Calculations on Am1 Cd1 O7 Sb1 Ti1 [#74] with DFT-r2SCAN yield a Sb-site Vzz of 7.08 ×10²¹ V/m², a Sb quadrupolar asymmetry parameter ηQ of 0.46, a Sb quadrupolar coupling constant CQ (absolute value) of 93.0 MHz and a max. NQR freq. (Sb) of 26.8 MHz.

Calculations on O1 S8 W3 [#65] (at 6 GPa) with GFN1-xTB (tight binding) yield a volume of 25 Å3/atom.

Calculations on o-silicon phosphide with revPBE+D3 yield a volume of 19 Å3/atom. Experimentally, SiP (Cmc21) has a volume of 20.64 Å³/atom (293 K, diffraction).

With DFT-r2SCAN, we obtain for Pd1 Pt2 Rh1 [#166] an ε″ (interband, 0.5 eV) of 150, an ε″ (interband, 0.75 eV) of 97, an ε″ (interband, 1 eV) of 69, an ε″ (interband, 1.25 eV) of 42, an ε″ (interband, 1.5 eV) of 31 and an ε″ (interband, 2 eV) of 22.

With rev-vdW-DF2, we obtain for Ce7 Ni3 [#186] a net magnetic moment μ of 0.0 Bohr magnetons per atom.

Calculations on Co1 Ta2 [#140] with DFT (LDA) yield a reflectance at 589 nm of 59.04 %, a refractive index n (λ = 589 nm) of 3.332, a 589 nm extinction coefficient of 3.711, a refractive index n (λ = 193 nm) of 1.475 and a 193 nm extinction coefficient of 2.451.

With r2SCAN with spin–orbit coupling, we obtain for positive charge carriers (holes) in Ga1 In1 O2 [#166] (remark: The undoped crystal's own electrons and holes change the coefficient by 10 μV/K or more up to 10¹⁹ per cm³ at 300 K, up to 10²⁰ at 600 K and up to 10²⁰ at 900 K, and the second set's often at heavier doping and lower temperature too. Those values hang on the overlap, and on giving electrons and holes the same relaxation time. r2SCAN can close a real gap. HSE06 gives these bands a gap of 0.05 eV) a Seebeck coefficient α for a doping density of 1e+18/cm³ at 600 K of 45 μV/K, a Seebeck coefficient α for a doping density of 1e+19/cm³ at 600 K of 49 μV/K and a Seebeck coefficient α for a doping density of 1e+20/cm³ at 600 K of 54 μV/K.

Calculations on vacancy-ordered double perovskite cesium platinum iodide with r2SCAN+rVV10 yield a bulk modulus B0 of 14 GPa.

Calculations on TaMoZnPt [Pmmm] with MACE-MPA-0 (machine-learned potential) yield a VRH shear modulus G of 78.02 GPa, a VRH-averaged elastic modulus E of 210.5 GPa, a Poisson's ratio (Voigt–Reuss–Hill average) of 0.349, a longitudinal sound velocity vl (polycrystalline) of 4.829 km/s, an aggregate shear-wave velocity VS of 2.327 km/s and a Debye temperature from elastic constants of 312.5 K.

Calculations on Na1 O2 Tb1 [#166] with DFT-PBEsol yield a unit-cell parameter a of 3.409 Å, a c-axis lattice parameter of 16.55 Å, a ρ_calc of 6.400 g/cc and an average nearest-neighbor distance of 2.351 Å.

Calculations on Sb at the Hg position (Sb_Hg) in Ag2 Hg1 S4 Si1 [#121] (1 in 4) with DFT-HSE06 (remark: doubtful) yield a total magnetization of the cell of 0.249 μB and a largest local spin magnetic moment μ_spin of 0.113 μB.

With PET-MAD-S 1.6+D3(BJ) (machine-learned potential), we obtain for Au1 S2 Sb1 [#8] a bulk modulus B0 of 41 GPa.

Calculations on In2 P4 Sn1 Zn1 [#121] with DFT-r2SCAN yield a bulk modulus B0 of 71 GPa.

Calculations on MgZnGe2O6 [C2/c] with DFT-r2SCAN yield an average high-frequency dielectric constant of 3.434 and a static refractive index n(0) averaged over directions of 1.853.

With HSE12s+SOC, we obtain for O4 Pt1 Ru1 [#65] (at 6 GPa) (remark: doubtful) a theoretical bandgap of 1.1 eV.

Calculations on the Al1 Mg3 Rh4 (211) surface [#229] with DFT-PBEsol yield a surface energy σ of 2.1 J m⁻².